Calculated properties

demicheleite-(I) (BiSI), geometry optimized at the r²SCAN+rVV10 level | QSGW with the vertex | calculated band gap 2.78 eV; vs expt.: band gap 1.63 eV (band-edge photoluminescence peak at room temperature)
FeAuSb4 in P2/m, +1.5% biaxial strain in the (001) plane | DFT-r2SCAN | atomic volume 23.5 Å³ per atom